EuBeSiO4 (space group P63) was studied in r²SCAN+rVV10, where its formation enthalpy equals -3.2 eV/atom.
Within GFN1-xTB (tight binding), ordered AlAs<sub>0.25</sub>P<sub>0.75</sub> (space group P-43m) is found to have a G<sub>VRH</sub> of 35.77 GPa, an isotropic Young's modulus in the Voigt–Reuss–Hill (VRH) scheme of 91.63 GPa, a maximum zone-centre phonon frequency ω<sub>max</sub> of the modelled cell of 379.9 cm-1, an energy of mixing ΔE<sub>mix</sub> (reference states: AlAs and AlP, both in space group F-43m) of -21.68 meV per atom, a Poisson's ratio (Hill) of 0.281 and a Vickers hardness H<sub>V</sub> from an empirical formula of 5.401 GPa.
Within r2SCAN, AuCu3-type ScPd<sub>3</sub> is found to have a net spin moment of 0.0 μ_B/atom.
MoReSi<sub>3</sub> (space group P4/nmm) was studied in r2SCAN, where its density equals 9.13 g cm⁻³, its formation energy with respect to competing phases equals 61 meV per atom, its cohesion energy equals 5.77 eV/atom and its electronic DOS g(E<sub>F</sub>) equals 0.28 per eV per atom.
a zb-B<sub>2</sub>AsP layer (thickness d = 20 µm, doping N = 4 × 10¹⁵ cm⁻³) was studied in Quantum ESPRESSO (PBE) (remark: an upper limit), where its log10 tunneling leakage at breakdown equals -20 A/cm².
MgAlGe (space group P4/nmm) was studied in PBEsol, where its V/N equals 19 Å^3/atom.
Within PBEsol, titanium diantimonide (space group I4/mcm) (+0.5% biaxial strain in the (001) plane) is found to have an unscreened plasma energy averaged over polarisation directions of 1.623 eV, an ab-plane unscreened plasma frequency of 1.527 eV, a c-axis Drude plasma frequency of 1.799 eV, a ρ × λ (directional average) of 68.54 10⁻¹⁶ Ω m², a product of resistivity and electron mean free path in the ab plane of 83.58 10⁻¹⁶ Ω m² and a ρ<sub>0λ</sub> along c of 50.41 10⁻¹⁶ Ω m².
As measured, SrO (Fm-3m) has a volume of 17.18 Å³/atom (diffraction). Within LDA, rock-salt strontium monoxide (space group Fm-3m) is found to have a V/N of 16 Å^3/atom.
Within r2SCAN, NaMnS2 (space group C2/m) is found to have a density of 3.16 g cm⁻³, a formation energy with respect to competing phases of -46 meV per atom and a cohesion energy of 3.69 eV/atom.
Within r²SCAN+rVV10, CrVO<sub>3</sub> (space group R3c) is found to have a density of 5.16 g cm⁻³ and a formation energy with respect to competing phases of 10 meV per atom.
SrGaSiH (space group P3m1) was studied in r²SCAN+rVV10, where its net spin moment equals 0.0 μ_B/atom.
RhAl3 (space group Pm-3m) was studied in optB88-vdW, where its DOS near E<sub>F</sub> (about ±0.2 eV) equals 0.334 states/eV per atom.